Simulation summary

According to r2SCAN+U+rVV10, Br8Mn2Tl3 in C2/m, monoclinic has a resistivity times mean free path along worst axis of 388 ×10⁻¹⁶ Ω m² and a spin polarisation of current of 100 %.
At the DFT-HSE06 level, a Cl–Si defect pair (ClO–SiZr) in baddeleyite (O2Zr) (remark: Cl_O–Si_Zr(+5) can rearrange into a lower defect; Cl_O–Si_Zr(+5) may not be converged; the host may rearrange around Cl_O–Si_Zr(+5); the host may rearrange around Cl_O(+3)) shows a binding energy (positive if they attract) (Fermi level at the host's own trapped hole's level) of 0.97 eV.
According to DFT-r2SCAN, O6Sc3Tm in R3, rhombohedral has a volume of 12 Å³ per atom.
According to r2SCAN+rVV10, K4Y3PaS8 in R-3m has a net magnetic moment of 0.1 μB per atom.
At the DFT-r2SCAN level, LaRuSi in P4/nmm, tetragonal shows a bulk modulus of 70 GPa.
According to DFT-r2SCAN, MgScZn2 in P6_3/mmc, hexagonal has a wavelength (dip in reflectance) of 430 nm and a reflectance (dip in reflectance) of 43 %.
According to r2SCAN+SOC, CB electrons in Ag2BaS3SeSi in P1, triclinic has a highest power factor over relaxation time (300 K) of 2.5 ×10¹⁰ W/(m K² s), a highest power factor over relaxation time (600 K) of 8.5 ×10¹⁰ W/(m K² s) and a highest power factor over relaxation time (900 K) of 16 ×10¹⁰ W/(m K² s).
At the r2SCAN+SOC level, Cu2Te4W in P-42m, tetragonal shows a valence split off energy of 0.33 eV, a valence spin splitting of 12 meV, a valence spin splitting coefficient α of 0.28 eV Å, a conduction spin splitting of 100 meV and a conduction spin splitting coefficient α of 0.58 eV Å.
At the DFT-r2SCAN level, CN2OSn2 in Pccn, orthorhombic shows an electron Frohlich coupling of 2.08, an electron polaron binding of 77 meV, an electron polaron mass of 0.71 m_e, a hole Frohlich coupling of 2.39, a hole polaron binding of 89 meV and a hole polaron mass of 1.0 m_e.
At the r2SCAN+rVV10 level, Sc3In3ZrSe8 in R-3m (at 300 K) shows a cubic forces at classical thermal displacements percent of harmonic of 20, a four phonon percent of heat carrying phonons scattering of 25 and a tunnelling percent of conductivity of 23.
According to DFT-r2SCAN, CdCu2S3SiTe in Cm, monoclinic has a band gap's slope at 300 K of -0.42 meV/K, a band gap's zero point shift of -87 meV, a band gap's shift at 300 K of -172 meV, a band gap's change from 0 to 300 K of -85 meV and a mean electronic permittivity of 7.70.
According to DFT-r2SCAN, Cu2NiSn in Pmmn, orthorhombic has a formation energy of 0.0 eV per atom. When Cu2NiSn (alloy, Fm-3m) is measured, the formation enthalpy is -56.39 kJ/mol, or -0.1461 eV/atom (298 K, tin solution drop calorimetry).
According to DFT-r2SCAN, Mn2Pt9Ta in P4/mmm, tetragonal has a net magnetic moment of 0.8 μB per atom.
According to DFT-r2SCAN, NbRe4Ta2 in C2/m, monoclinic has a density of 17.80 g/cm³, a mean distance to the nearest neighbour of 2.731 Å, a lattice constant a of 9.561 Å, a lattice constant b of 4.459 Å, a lattice constant c of 5.280 Å and a β of the conventional cell of 96.24 °.
At the DFT-HSE06 level, O vacancy in SrLa2O4 in Fd-3m (remark: further charges may be stable) shows a transition level above valence band (+2/+1) of 2.87 eV, a transition level below conduction band (+2/+1) of 2.28 eV, a transition level above valence band (+1/0) of 4.09 eV and a transition level below conduction band (+1/0) of 1.05 eV.
According to DFT-r2SCAN, Al6ScZr5 in Immm, orthorhombic has a formation energy of -0.5 eV per atom.
According to r2SCAN+rVV10, I5SiY4 in C2/m, monoclinic has a plasma frequency of 1.88 eV, a rms Fermi velocity of 3.50 ×10⁵ m/s, a resistivity times mean free path of 53.1 ×10⁻¹⁶ Ω m², a lowest plasma frequency of 0.76 eV, a highest plasma frequency of 3.02 eV and a resistivity times mean free path along best axis of 21.9 ×10⁻¹⁶ Ω m².
At the r2SCAN+D3(BJ) level, a (110)-oriented surface of CuPd2Sc3 in P4/mmm, tetragonal (9.2 Å slab) shows a surface energy of 1.6 J/m².
At the DFT-r2SCAN level, NbW14Zr in Cmmm, orthorhombic shows a states at the Fermi level of 0.37 per eV per atom.
According to DFT-r2SCAN, AlRh5Ta2 in Pbam, orthorhombic has a states at the Fermi level per eV per atom of its element (Ta 5d) of 0.16, a states at the Fermi level per eV per atom of its element (Rh 4d) of 0.095 and a states at the Fermi level per eV per atom of its element (Al 3p) of 0.077.
According to DFT-HSE06, a random alloy of Ti0.95Zr0.05O2 in Pbca has a calculated band gap with spin-orbit coupling of 3.91 eV and a calculated gap bowing of 0.70 eV. In the lab, undoped Ti0.95Zr0.05O2 (alloy, rutile, P42/mnm) shows an optical gap of 2.81 eV (ceramic, diffuse reflectance Tauc plot).
According to DFT-HSE06, Ba3GaSb in C2/m has a calculated band gap of 0.0 eV.
At the r2SCAN with HSE06 band edges level, Li on Sr's site in α-SrCN2 in Pnma (remark: further charges may be stable) shows a transition level above valence band (0/-1) of 1.35 eV and a transition level below conduction band (0/-1) of 3.48 eV.
According to r2SCAN+U, La2MgVO6 in R-3 has a volume of 12 Å³ per atom.
According to r2SCAN+rVV10, Cu3STaTe3 in R3m, rhombohedral (temperature: 300) has a lattice thermal conductivity in its best direction at 300 K by the Boltzmann equation in r2SCAN of 5.16 W/(m K), a mean lattice thermal conductivity with one isotope of each element at 300 K by the Boltzmann equation in r2SCAN of 5.23 W/(m K), a share of the heat-carrying phonons' scattering that is by four-phonon collisions at 300 K by the Boltzmann equation in r2SCAN of 8.7 %, a free path beyond which half of the heat is carried at 300 K by the Boltzmann equation in r2SCAN of 86.9 nm, a lattice thermal conductivity along a at 300 K by the Boltzmann equation in r2SCAN of 5.16 W/(m K) and a lattice thermal conductivity along b at 300 K by the Boltzmann equation in r2SCAN of 5.16 W/(m K).
According to r2SCAN+rVV10, BaBiClO2 in Cmcm, orthorhombic (remark: doubtful: it includes the strain energy of another functional's geometry) has a formation energy of -2.3 eV per atom.
At the DFT-r2SCAN level, Ga2Ge2Li in I-42d, tetragonal shows a density of 4.90 g/cm³, an energy above competing phases of 46 meV/atom, a cohesive energy of 3.16 eV/atom and a states at Fermi level of 0.34 per eV per atom.
At the DFT-r2SCAN level, Al2AuMo in P4/mmm, tetragonal shows a states at Fermi level with spin-orbit coupling of 0.27 per eV per atom.
According to DFT-PBEsol, AgZn2AlO4 in I-42m has a lowest optical phonon at the zone centre (negative if imaginary) of 60.16 cm⁻¹.
According to r2SCAN+rVV10, AgBiSe2 in I4_1/amd, tetragonal has an energy above hull of 46 meV/atom, a cohesive energy of 3.06 eV/atom, a density of 8.03 g/cm³ and a formation energy with spin-orbit coupling of -0.231 eV/atom. Experiment gives AgBiSe2 (P-3m1) a density of 7.95 g/cm³ (300 K, X-ray density) and a formation enthalpy of -94.1 kJ/mol, or -0.244 eV/atom (298 K, EMF).
At the DFT-PBEsol level, ErPPt in F-43m, cubic shows a density of 10.95 g/cm³, a mean distance to the nearest neighbour of 2.686 Å, a lattice constant a of 6.202 Å and a mean distance from the P site to its 4 nearest neighbours of 2.686 Å.
At the rVV10 level, Au2Ga2SSe3 in Pm, monoclinic shows a mean electron effective mass of 0.27 electron masses.